HfTi3CN2 (#1); HSE; calculated bandgap 0.00 eV
HgSeS3 (#144); HSE; calculated bandgap 2.36 eV
Nb3Ru4Al (#139); HISS; calculated bandgap 0.00 eV
Li3BrI2 (#44); GW (G0W0 from PBEsol); calculated bandgap 6.16 eV
AuSnGeTe3 (#11); HSE; calculated bandgap 0.00 eV
Bi2Te3-type In2Te3; PBEsol+D3(BJ); calculated bandgap 0.00 eV; vs experimental value: In2Te3 (α, F-43m): band gap 1.2 eV (0 K)
C15H23NO5 (#1); HSE; calculated bandgap 3.19 eV
RhS2O6F2 (#2); HSE; calculated bandgap 3.38 eV
Cu2HgSnS4 (#40); GGA-PBEsol; calculated bandgap 0.00 eV; vs experimental value: Cu2HgSnS4 (I-42m): band gap 0.9 eV (powder, diffuse reflectance)
Sn2GePb7 (R3m); vdW-DF2; calculated bandgap 0.00 eV
SiSe2 (#182); DD-PBE0; calculated bandgap 1.08 eV; vs experimental value: SiSe2 (phase not stated): band gap 2.4 eV
güggenite (MgCu2O3), under +6.75% shear between [001] and [010]; MGGAC; calculated bandgap 0.00 eV; vs experimental value: unstrained MgCu2O3 (Pmmn): band gap 1.0 eV
Y2In2GaN5 (#166); HSE; calculated bandgap 2.34 eV
ScPt2Zn3 (#191); WC; calculated bandgap 0.00 eV
KAsP2S6 (#4); HSE; calculated bandgap 3.17 eV
K5CuAs2 (#166); HSE12s; calculated bandgap 1.27 eV
Rb3CaMn2F9 (P-3m1); r²SCAN+U; calculated bandgap 4.49 eV
InGeTe3 (#162), start: r²SCAN; GW (G0W0 from r²SCAN); calculated bandgap 1.15 eV
BeO (F-43m), (110) surface, 13.4 Å film; HISS; calculated bandgap 8.27 eV; vs experimental value: bulk BeO (P63mc): band gap 10.6 eV
LaCu4In (F-43m); HSE; calculated bandgap 0.35 eV
AgAuO2 (#53); HSE; calculated bandgap 1.52 eV
RbAlSiO4 (P63); HSE; calculated bandgap 6.38 eV
InGa3N4 (#156); HSE; calculated bandgap 1.86 eV; vs experimental value: In0.25Ga0.75N (alloy, wurtzite, P63mc): band gap 2.71 eV (film, spectroscopic ellipsometry)
EuCdSn (P63mc); HSE; calculated bandgap 0.00 eV
Ti2WSn (#63), under +2.25% shear between [010] and [001]; r²SCAN; calculated bandgap 0.00 eV
Sr2Cu (C2/m), (010) surface, 4.3 Å film; HSE; calculated bandgap 0.00 eV
Au2GeSe3 (#8); HSE; calculated bandgap 0.00 eV
LaYAu2Ge2 (Imm2); GGA-PBEsol; calculated bandgap 0.00 eV
Nd2Ir2O7 (#44); r²SCAN (remark: 4f levels left out); calculated bandgap 0.00 eV; vs experimental value: Nd2Ir2O7 (pyrochlore, Fd-3m): band gap 0.04 eV (5 K, optical conductivity)
15R-ZnS (#160); HSE; calculated bandgap 3.44 eV; vs experimental value: ZnS (cubic, F-43m): band gap 3.68 eV (298 K)
BaTb2Mn2O7 (#12); HSE (remark: 4f levels left out); calculated bandgap 0.00 eV
Ba2ZnSbP (#11); r²SCAN+rVV10; calculated bandgap 0.63 eV